First-principles data

With DFT-HSE06, we obtain for La2Zr2O7 (Fd-3m) a Heyd–Scuseria–Ernzerhof (HSE06) bulk modulus B of 172 GPa, a shear modulus (HSE06) of 92 GPa and an elastic modulus E at the HSE06 level of 234 GPa. As measured, La2Zr2O7 (Fd-3m) has a bulk modulus of 171 GPa (pyrochlore, 298 K, value for fully dense material, ultrasonic pulse-echo), a shear modulus of 94.2 GPa (pyrochlore, ceramic, 298 K, fully dense value, ultrasonic pulse-echo) and a Young's modulus of 204.6 GPa (polycrystal, 98.75% dense, ultrasonic reflection).